First-principles data

ordered Sr₀.₅Ca₀.₅As (space group P-62m)
functional: r²SCAN
remark: signs depend on the cell's orientation
SHG coefficient d11: 3.88 pm/V

Ga₃PtSr₂ (space group P-6m2)
functional: r²SCAN
main component Vzz of the EFG tensor at Sr: -3.32 ×10²¹ V/m²
ηQ(Sr): 0.00
unsigned quadrupole coupling constant (QCC) of Sr: 24.5 MHz
highest NQR transition frequency for Sr: 4.08 MHz

C₁₆H₉ClO₄ (space group P-1)
functional: r2SCAN + spin-orbit coupling
spin splitting of the valence band: 0.00 meV
valence-band spin-splitting strength αv: 0.00 eV Å
spin-orbit-induced spin splitting in the conduction band: 0.00 meV
spin-splitting parameter α of the conduction band: 0.00 eV Å

PtSn₄ (space group Ccce), uniaxial [100] strain of +0.5%
functional: HSE
computed E_gap: 0.0 eV
measured: unstrained PtSn4 (orthorhombic PtSn4 type, Ccce): band gap 0 eV (metallic, no gap)

OP₂S₃Sc₆ (space group C2/m)
functional: r²SCAN
unscreened Drude ħω_p: 3.03 eV
minimum unscreened ħω_p over polarizations: 2.49 eV
ħω of the lowest plasmon: 18.43 eV
LSPR quality factor −ε′/ε″ (λ = 633 nm): 0.11
total solar absorptance of an opaque surface: 50 %
T_vis of a 10 nm film: 69 %

Ag₂CeCl₈Na (space group P2/m)
functional: HSE
size of the largest magnetic moment inside any silver atomic sphere: 0.21 μ_B
size of the largest magnetic moment inside any chlorine atomic sphere: 0.16 μ_B

Ag₂Al₂In (space group P4/mbm)
functional: r²SCAN
enthalpy of formation: 0.1 eV per atom

SnO₂(100)–Nb(110) interface
functional: r2SCAN+rVV10
remark: the interface didn't stay intact; this method failed its lab check
work of interfacial separation per unit area: 4.13 J/m²
W_adh (upper limit 2 × metal surface energy): 4.13 J/m²
contact angle (CA): 48 °

OsTa₃ (space group Pm-3n), +1.5% strain along the [110] axis, no transverse cell relaxation
functional: mBEEF
computed E_gap: 0.0 eV

zircon LuO₄V, uniaxial [110] strain of +0.5%
functional: HSE
computed min. direct gap: 4.446 eV
measured: unstrained LuO4V (I41/amd): band gap 3.79 eV (normal-incidence reflectance maximum)

IrNiRuTa (space group Pmmm), 99Ru Mössbauer spectroscopy
functional: r²SCAN
ruthenium isomer shift referenced to metallic ruthenium: -0.06 mm/s
signed quadrupole coupling constant (QCC) of Ru: 0.42 mm/s
main component Vzz of the EFG tensor at Ru: 5.47 ×10²¹ V/m²
ηQ(Ru): 0.33

CoPdSi₄ (11-20) surface (space group R-3m), 3.9 Å thin film
functional: GAM
N(E) within ~0.2 eV of EF: 0.455 states/eV per atom

ordered Hf₀.₁₂₅Ti₀.₈₇₅N (110) surface (space group Fm-3m), HfTi₃N₄ termination above Ti₄N₄
functional: r²SCAN
E_vac − EF: 3.0 eV

rhombohedral BaBiO₃
functional: r2SCAN + spin-orbit coupling
remark: The undoped crystal's own electrons and holes change the coefficient by 10 μV/K or more up to 10¹⁸ per cm³ at 300 K, up to 10²⁰ at 600 K and up to 10²⁰ at 900 K, and the second set's often at heavier doping and lower temperature too. Those values, of which some even have their sign reversed, hang on the gap, and on giving electrons and holes the same relaxation time. r2SCAN usually makes a gap too narrow. HSE06 gives these bands a gap of 0.67 eV
σ/τ at zero doping and T = 300 K: 0.027 ×10¹⁸ per Ω m s
σ/τ at zero doping and T = 600 K: 1.1 ×10¹⁸ per Ω m s
σ/τ at zero doping and T = 900 K: 4.3 ×10¹⁸ per Ω m s

B₂Ir₅Mg₂Ru (space group P4/mbm)
functional: r²SCAN
maximum spin moment within an atomic sphere: 1.44 μ_B
energy change from the most favourable altermagnetic order to the most favourable competing order: -100 meV per magnetic atom

ordered CdS₀.₂₅Se₀.₅Te₀.₂₅ (space group P-4m2), external pressure of 6 GPa
functional: Stillinger-Weber (force field)
min. optical phonon freq. at Γ (imag. as negative): 63.69 cm-1

InVO₄(010)/Te(10-10) heterojunction
functional: r2SCAN+rVV10 with HSE06 band edges
valence-band edge of InVO₄ above that of Te: -3.43 eV
conduction-band edge of InVO₄ above that of Te: 0.80 eV

Mn₂O₆Sc (space group P-31m)
functional: r²SCAN
enthalpy of formation: -2.4 eV per atom

glassy Si₀.₅K₀.₃Al₀.₁B₀.₁O₁.₄₅
functional: r²SCAN
remark: a learned potential made the glass
static dielectric constant ε0: 5.46

AlF₆LiRb₂ (space group P-3m1), under biaxial strain of -2% in the (11-20) plane
functional: GGA-PBEsol
remark: without LO-TO splitting
ω_max(Γ): 713 cm-1

amorphous Zn59In23Si18 oxide
functional: r2SCAN with HSE06's shift
remark: a learned potential made the glass
n at 633 nm: 1.923

Ca₂MnO₆Ti (space group I4/m)
functional: r2SCAN+U
energy above the convex hull: 13 meV per atom
mass density: 4.31 g/cm3

CaSc2Se3 (space group Immm)
functional: GGA-PBEsol
mass density: 4.81 g/cm3
energy relative to competing phases: 64 meV per atom
N(EF): 0.47 per eV per atom

Y2NiGe3 (space group P6/mmm), -3% biaxial strain in the (11-20) plane
functional: GGA-PBEsol
volume per atom: 18 Å³/atom